| Compound | Symmetry | measured | Method | Remark | ΔH_f [eV per atom] |
|---|---|---|---|---|---|
| Br1 H2 Tm1 | #166 | - | r2SCAN+rVV10 | - | -1.27 |
| Ag1 Fe2 Ni4 Pt1 | #123 | - | DFT-LDA | - | 0.05 |
| O4 Si1 Ti1 | #47 | - | GGA-PBEsol | - | -2.89 |
| Ni2 Sr5 Zn5 | #12 | - | r²SCAN | - | -0.13 |
| S1 Sc5 Se4 | #71 | - | r²SCAN | - | -1.86 |
| Ag1 In2 Sr1 | #63 | - | r²SCAN | - | -0.44 |
| Al3 Cd1 Ru2 | #123 | - | OFR2 | - | -0.45 |
| MgZn3S4 | P-43m | - | r²SCAN | - | -1.14 |
| Ag1 Cu3 Hg2 S8 Si2 | #1 | - | r²SCAN | - | -0.48 |
| Ag3 Au2 Cu1 | #2 | - | r²SCAN | - | -0.01 |
| Sr8AlHf7N16 | C2/m | - | r2SCANh | - | -1.45 |
| O3 W2 | #167 | - | r2SCAN+U | - | -1.55 |
| Mg1 Pb3 Sn1 Te5 | #160 | - | HSE | doubtful: it includes the strain energy of another functional's geometry | -0.51 |
| As1 Ni5 Zr1 | #123 | - | r²SCAN | - | -0.33 |
| Ga1 Pd6 Sb2 | #189 | - | r²SCAN | - | -0.54 |
| Cl18 Cs2 Nb6 Sr1 | #148 | - | r2SCAN+rVV10 | - | -1.91 |
| Cd1 Ge2 Na2 S6 | #9 | - | optB88-vdW | - | -0.74 |
| Dy1 Fe1 O3 | #62 | formation enthalpy -1370 kJ/mol (298.15 K, solid-state electrochemical cells and DSC) | r2SCAN+U | - | -2.90 |
| Cr1 Ga2 Sc1 Se6 | #31 | - | r2SCAN+rVV10 | - | -1.05 |
| Au4 La1 Pd2 | #139 | - | GGA-PBEsol | - | -0.51 |
| Cr5 Se8 Zn1 | #216 | - | r²SCAN | - | -0.82 |
| MnSnO4 | I41md | - | r2SCAN+U | - | -1.84 |
| Na2TlInO4 | P2/m | - | r²SCAN | - | -1.54 |
| Ba1 Cu1 F1 S1 | #129 | - | r²SCAN | - | -2.29 |